DFT results

Q: What does HSE06 give for KTiCl3 in No. 1?
A: The calculated band gap is 2.4 eV.

Task: estimate the r2SCAN+rVV10 result for Ba2NiBi5 in No. 107.
Answer: calculated band gap 0.0 eV

Task: estimate the r²SCAN result for VMnIrRh in No. 47 (+1.5% isotropic strain within the (001) plane) (remark: doubtful).
Answer: calculated band gap 0.0 eV

Task: estimate the r²SCAN result for Ga4SnO7 in No. 31.
Answer: calculated band gap 3.1 eV

Q: What does HSE06 give for CsTi2(PO3F)2(PO4)F2 in No. 13?
A: The calculated band gap is 4.7 eV.

Q: What does HSE06 give for CaSnO2S in No. 99?
A: The calculated band gap is 1.8 eV.

Task: estimate the r²SCAN result for Mo3P in No. 121.
Answer: calculated band gap 0.0 eV
In experiments on it, the band gap is 0 eV (a metal, no gap).

Q: What does HSE06 give for SC16 GaAs in No. 205 (+1.6% isotropic strain within the (001) plane)?
A: The calculated band gap is 0.0 eV.
In the lab, unstrained GaAs (phase not stated) shows a band gap of 1.43 eV (near room temperature).

Task: estimate the HSE06 result for a chemically disordered alloy of HgxMg1−xTe (x = 0.257) in No. 216.
Answer: calculated band gap 2.1 eV

Q: What does r2SCAN+SOC give for In5GaP2Bi4 in No. 5?
A: The calculated band gap is 0.0 eV.

Task: estimate the r2SCAN+rVV10 result for TlSe-type TlInSe2.
Answer: calculated band gap 0.9 eV
In the lab, it shows a band gap of 1.18 eV (300 K, optical absorption edge).

Q: What does HSE06 give for BaNb2O6 in No. 51?
A: The calculated band gap is 3.3 eV.
Measurements on BaNb2O6 (C2221) find a band gap of 3.84 eV (powder, diffuse reflectance).

Q: What does HSEsol give for Cs2CuCl4 in No. 62?
A: The calculated band gap is 2.5 eV.

Q: What does DSH give for Ga2S2Se in No. 109?
A: The calculated band gap is 4.1 eV.

Task: estimate the HSE06 result for CS2 in No. 64.
Answer: calculated band gap 3.8 eV

Task: estimate the r²SCAN result for MoIr2 in No. 62.
Answer: calculated band gap 0.0 eV

Task: estimate the PBEsol result for ordered SnS0.8Se0.2 in No. 166 (in the Pb5S4Se lattice).
Answer: calculated band gap 0.0 eV
As measured, SnS0.8Se0.2 (alloy, orthorhombic, Pnma) has a smallest direct gap of 1.2 eV (film, UV-Vis transmission).

Task: estimate the HSE06 result for Ti2SnO6 in P-31m.
Answer: calculated band gap 3.5 eV

Q: What does HSE06 give for B2AsSb in R3m (+2.4% biaxial strain in the (0001) plane, other dimensions held)?
A: The calculated band gap is 1.4 eV.

Q: What does r²SCAN give for Ba3Lu2YInO9 in No. 146?
A: The calculated band gap is 3.8 eV.

Task: estimate the HSE06 result for Na2Ni(CO3)2 in No. 148.
Answer: calculated band gap 5.2 eV

Task: estimate the HSE06 result for BaCu2B2 in I4/mmm.
Answer: calculated band gap 0.0 eV

Q: What does r²SCAN give for YbPdGa2 in No. 63?
A: The calculated band gap is 0.0 eV.

Q: What does r2SCAN+rVV10 give for K2LiPaS4 in No. 10?
A: The calculated band gap is 1.9 eV.